Simulation summary

Hg4SSeTe2 (C2/m)
functional: optB86b-vdW
N(E) within ~0.2 eV of EF: 0.573 states/eV per atom

Ag2PdBr8 (C2/m)
functional: r2SCAN+rVV10
Vzz(Ag): 9.77 ×10²¹ V/m²
EFG asymmetry parameter η at the Ag site: 0.55

Ga5Mn2 (P4/mbm), -4.5% biaxial strain in (001), no Poisson relaxation
functional: DFT-HSE06
N(E) within ~0.4 eV of EF: 0.288 states/eV per atom
spin polarization near the Fermi level: -15.68 %
highest spin moment of any atom: 3.318 μB
observed: unstrained Ga5Mn2 (P4/mbm): ordered moment 1.777 μB (for Mn, neutron diffraction)

Y2Ti2O7 (Cmc21)
functional: DFT-r2SCAN
me* along a: 1.1 m_e
me*[010]: 23 m_e
electron effective mass along c: 38 m_e

K2Mg[B6O7(OH)6]2·4H2O (P-1)
functional: r2SCAN shifted to the HSE06 gap
direct optical absorption onset E_onset at 1 μm⁻¹: 8.28 eV
calculated blueshift of the absorption onset from the bandgap: 0.81 eV
direct optical absorption onset E_onset at 10 μm⁻¹: 9.42 eV
direct-transition absorption coefficient α(589 nm): 0.00 per μm
ideal PCE at 0.5 μm absorber thickness (direct transitions only): 0.0 %

AgEuSeF (P4/nmm)
functional: DFT-r2SCAN
number of electrons in occupied 4d states per Ag atom: 9.8
Ag 4d-band center vs. EF (occupied states): -5.46 eV
number of electrons in occupied 5d states per Eu atom: 0.9
Eu 5d-band center vs. EF (occupied states): -5.47 eV
number of electrons in occupied 4f states per Eu atom: 6.7
Eu 4f-band center vs. EF (occupied states): -0.12 eV

Sn6InLa3 (Cmmm)
functional: DFT-r2SCAN
R(450 nm): 57 %
R(550 nm): 57 %
R(633 nm): 60 %
R(650 nm): 60 %

Y6SeO12 (R-3), O_i
functional: r2SCAN with HSE06 band edges
zero-phonon line (ZPL) for hole capture at q = -2: 2.02 eV

TiPr3Sb5 (P6_3/mcm)
functional: r2SCAN+rVV10
ωp: 3.26 eV
Fermi-surface rms average of vF: 5.44 ×10⁵ m/s
electrical resistivity times electron MFP: 30.8 ×10⁻¹⁶ Ω m²
minimum unscreened plasma frequency: 2.08 eV
maximum plasma frequency: 4.83 eV
product of resistivity and electron mean free path along the most favourable axis: 16.7 ×10⁻¹⁶ Ω m²

YRb3I6 (R-3)
functional: DFT-r2SCAN
remark: doubtful
hole effective mass (harmonic mean over directions): 1.040 m_e

W5N6 (P6_3/mcm)
functional: DFT-HSE06
average volume per atom: 10.4 A^3/atom

Hf3N (R-3c)
functional: DFT-PBEsol
N(E) within ~0.2 eV of EF: 0.699 states/eV per atom
G_VRH: 86.06 GPa
Young's modulus (Voigt–Reuss–Hill average): 218.9 GPa
elastic constant C11: 269.6 GPa
elastic constant C12: 105.7 GPa
elastic constant C13: 105.9 GPa

Al2Ca8Ge (Immm)
functional: DFT-r2SCAN
average partial charge on calcium by Bader partitioning: 1.16 e
average partial charge on aluminum by Bader partitioning: -3.16 e
average partial charge on germanium by Bader partitioning: -3.00 e

RuB2 (Pmmn)
functional: DFT-r2SCAN
vibrational free energy F_vib at T = 50 K: 88 meV atom⁻¹
vibrational free energy F_vib at T = 100 K: 88 meV atom⁻¹
vibrational free energy F_vib at T = 200 K: 83 meV atom⁻¹
vibrational free energy F_vib at T = 298 K: 72 meV atom⁻¹
vibrational free energy F_vib at T = 600 K: 9 meV atom⁻¹
vibrational free energy F_vib at T = 1000 K: -127 meV atom⁻¹

SnTiTe4 (P2/m)
functional: DFT-HSE06
calculated electronic band gap Eg with SOC included: 0.00 eV

Hf5S8 (C2/m)
functional: DFT-r2SCAN
PDOS(EF) of hafnium 5d orbitals per eV per atom of Hf: 0.63
PDOS(EF) of sulfur 3p orbitals per eV per atom of S: 0.075

Sc6Ge2As3Te (C2/m)
functional: DFT-r2SCAN
average Bader volume of Sc: 11.5 Å^3
average Bader volume of Ge: 31.5 Å^3
average Bader volume of As: 30.5 Å^3
average Bader volume of Te: 34.5 Å^3

wurtzite GaAs
functional: DFT-r2SCAN
vibrational free energy F_vib at T = 50 K: 33 meV atom⁻¹
vibrational free energy F_vib at T = 100 K: 30 meV atom⁻¹
vibrational free energy F_vib at T = 200 K: 12 meV atom⁻¹
vibrational free energy F_vib at T = 298 K: -17 meV atom⁻¹
vibrational free energy F_vib at T = 600 K: -147 meV atom⁻¹
vibrational free energy F_vib at T = 1000 K: -378 meV atom⁻¹

Co2HfSi2 (I4/mmm), +1% biaxial strain in the (110) plane
functional: DFT-r2SCAN
remark: without LO-TO splitting
maximum zone-center phonon frequency (no LO-TO splitting): 517 cm^-1

double perovskite YBa2SbO6
functional: DFT-r2SCAN
average static dielectric constant: 21.6
average polar phonon energy: 55 meV
average phonon energy: 37 meV
observed: static permittivity 25 (cubic)

In4CdSb4Se (R3m)
functional: HSE06 with spin–orbit coupling
largest eigenvalue of the hole effective mass tensor: 2.6 m_e
DOS effective mass m*_DOS (holes): 0.24 m_e
NV (300 K): 2.9e+18 per cm³

Na2Sb4O7 (C2/c)
functional: DFT-r2SCAN
E_form: -1.57 eV atom⁻¹

Pm-3m Ni3Ge(110) on Im-3m Cr(110)
functional: r2SCAN+rVV10
separation work: 4.41 J/m2
shortest nearest-neighbor distance across the interface: 2.29 Å
ΔΦ (Ni3Ge relative to Cr): -0.60 eV

FeBaTeO6 (P312)
functional: PET-OMat-S+D3(BJ) (machine-learned potential)
G_VRH: 16.48 GPa
Young's modulus (Voigt–Reuss–Hill average): 46.59 GPa
elastic constant C11: 150.2 GPa
elastic constant C12: 112.3 GPa
elastic constant C13: 54.08 GPa
elastic constant C33: 106.6 GPa